formula & space group & system & theory & remark & result & experimental value \\
\hline
dolerophanite (copper(II) oxysulfate) & - & - & vdW-DF-cx & in its own antiferromagnetic order & net magnetic moment 0.0 μB/atom & CuS0.5O2.5 (alloy, C2/m): saturation moment per atom = 0.0575 μB (along b, 1.5 K, neutron diffraction) \\
La2Ti2O5Se2 & C2/m & - & r²SCAN & - & hole mass (along b) 0.38 m_e; hole mass (along a) 0.66 m_e & - \\
AcZrNbO6 & P2/m & - & PBE0 & without LO-TO splitting & highest zone-center phonon frequency 751 cm-1 & - \\
NaCl-type lithium iodide & - & - & r²SCAN & - & elastic constant C33 35.7 GPa; elastic constant C44 15.6 GPa; elastic constant C66 15.6 GPa & C44 = 14 GPa (rocksalt, 298 K, room-temperature data) \\
OY6 & Pnma, no. 62 & - & r²SCAN & - & field gradient Vzz (O) -0.14 ×10²¹ V/m²; field gradient's asymmetry (O) 0.54; quadrupole coupling size (O) 0.088 MHz; highest NQR line (O) 0.025 MHz & - \\
Hf2Pt3Ag & P4mm & - & r²SCAN & - & reflectance (450 nm) 43 %; reflectance (550 nm) 39 %; reflectance (633 nm) 33 %; reflectance (650 nm) 32 % & - \\
HfNb3Sn2C2 & P3m1 & - & r²SCAN & - & reflectance (450 nm) 47 %; reflectance (550 nm) 47 %; reflectance (633 nm) 50 %; reflectance (650 nm) 51 % & - \\
NiPt & P213, no. 198 & - & EAM (force field) & doubtful: the cell is unstable against strain in DFT & shear modulus (Hill average) 12.92 GPa; Young's modulus (Hill average) 38.01 GPa; elastic constant C11 232.7 GPa; elastic constant C12 216.4 GPa; elastic constant C44 17.58 GPa; Poisson's ratio (Hill average) 0.471 & - \\
AuCu5 & P4/mmm, no. 123 & - & GGA-PBEsol & - & resistivity from phonons at 300 K (in the basal plane) 2.610 μΩ cm; resistivity from phonons at 300 K (along c) 2.475 μΩ cm; electron-phonon coupling constant λ 0.141; electrons' mean free path at 300 K 33.30 nm & - \\
RhPt5 & P4/mmm & +1.5% biaxial strain in the (001) plane & r²SCAN & - & density of states within about 0.2 eV of the Fermi level 1.770 states/eV per atom; energy relative to the unstrained cell 5.349 meV/atom; mean in-plane stress, positive in tension 3.549 GPa & - \\
K3O8P2Sm & P21/m, no. 11 & - & r²SCAN & - & highest mode slope 5.9 cm-1/GPa; highest mode Gruneisen parameter 0.31; least Gruneisen parameter of modes from 50 cm-1 0.1; bulk modulus 58 GPa & - \\
Nb4CoNi & I422 & - & r²SCAN & - & quadrupole coupling size (Co) 16.0 MHz; highest NQR line (Co) 3.43 MHz; field gradient Vzz (Ni) 1.46 ×10²¹ V/m²; field gradient's asymmetry (Ni) 0.00; quadrupole coupling size (Ni) 5.73 MHz; highest NQR line (Ni) 2.86 MHz & - \\
As2CaCePd2 & Pmma, no. 51 & - & r²SCAN & - & calculated band gap 0.0 eV & - \\
PbSSe3Zn3 & Pmm2, no. 25 & - & DFT-LDA & - & lowest optical phonon at the zone centre (negative if imaginary) 10.44 cm⁻¹ & - \\
La2Ni2O5 & P42/m & - & r²SCAN+U & - & highest polar longitudinal frequency 606 cm-1 & - \\
Ca3Sb & I-4, no. 82 & - & r²SCAN & - & formation energy -0.7 eV/atom & - \\
AsLaMn2N2 & P21/m, no. 11 & - & r²SCAN & - & quadrupole coupling size (Mn) 34.7 MHz; highest NQR line (Mn) 9.20 MHz; field gradient Vzz (As) 4.79 ×10²¹ V/m²; field gradient's asymmetry (As) 0.57; quadrupole coupling size (As) 36.0 MHz; highest NQR line (As) 18.9 MHz & - \\
CdInSbTe & R3m & holes & r²SCAN+SOC & The undoped crystal's own electrons and holes change the coefficient by 10 μV/K or more up to 10¹⁸ per cm³ at 600 K and up to 10¹⁹ at 900 K, and the second set's often at heavier doping and lower temperature too. Those values, of which some even have their sign reversed, hang on the gap, and on giving electrons and holes the same relaxation time. r2SCAN usually makes a gap too narrow. HSE06 gives these bands a gap of 0.55 eV & Seebeck coefficient at 600 K (doping 1e+18 per cm³) 337 μV/K; Seebeck coefficient at 600 K (doping 1e+19 per cm³) 296 μV/K; Seebeck coefficient at 600 K (doping 1e+20 per cm³) 147 μV/K; Seebeck coefficient at 600 K (doping 1e+21 per cm³) 50 μV/K & - \\
B82-AlZr2 & P63/mmc, no. 194 & - & r²SCAN & - & field gradient Vzz (Al) 0.65 ×10²¹ V/m²; field gradient's asymmetry (Al) 0.00; quadrupole coupling size (Al) 2.30 MHz; highest NQR line (Al) 0.691 MHz & - \\
Ti(0001) on ScN(001) (rock salt structure) & - & - & r²SCAN+rVV10 & this method failed its lab check & work of separation 2.37 J/m²; work of adhesion (at most twice the metal's surface energy) 2.37 J/m²; contact angle 91 degrees & - \\
Bi2Ga3InP2 & Pm, no. 6 & - & HSE & - & calculated band gap 0.0 eV & - \\
Co2Ga5 & P63/mmc, no. 194 & - & r²SCAN & - & nearest neighbours (Co–Ga) 2.35 Å & - \\
CuGa2Te4 & I-4 & - & r²SCAN & - & bulk modulus 35 GPa & - \\
FHKO3P & P21, no. 4 & - & r²SCAN & - & electron mass (along b) 0.55 m_e; electron mass (across that direction) 0.56 m_e & - \\
Mg9Sc2Y & R-3m, no. 166 & - & r²SCAN & - & log moment slope with log volume 0.79; hydrostatic bulk modulus 44.6 GPa & - \\
CrSnO4 & P21/c & - & r²SCAN & - & energy above hull 73 meV/atom; cohesive energy 4.97 eV/atom; density 6.06 g/cm³; formation energy with spin-orbit coupling -1.950 eV/atom & - \\
BeS5Se3Zn7 & P3m1, no. 156 & - & r²SCAN & - & mean electron effective mass 0.19 m_e & - \\
double perovskite IrNaNd2O6 & - & (001) surface plane, NdO termination above NdO, from the bulk band edges & HSE & 4f levels left out & surface electron affinity 2.7 eV & - \\
YAB (yttrium aluminium borate) & - & magnesium substituting for aluminum, in the growth that favours it most & r²SCAN with HSE06 band edges & further charges may be stable & formation energy with Fermi level at valence band top (charge 0) 1.63 eV; formation energy with Fermi level at valence band top (charge -1) 3.38 eV & - \\
CoMn3P & P4mm, no. 99 & - & r²SCAN & - & volume 17 Å³/atom & - \\
double perovskite Ba2CaO6Te & - & antisite barium on the calcium sublattice & r²SCAN with HSE06 band edges & further charges may be stable & transition level above valence band (+1/0) 0.72 eV; transition level below conduction band (+1/0) 4.50 eV & - \\
SSe4Zn5 & P3m1, no. 156 & free holes & r²SCAN+SOC & - & Seebeck coefficient at 600 K (doping 1e+18 per cm³) 532 μV/K; Seebeck coefficient at 600 K (doping 1e+19 per cm³) 339 μV/K; Seebeck coefficient at 600 K (doping 1e+20 per cm³) 185 μV/K; Seebeck coefficient at 600 K (doping 1e+21 per cm³) 79 μV/K & - \\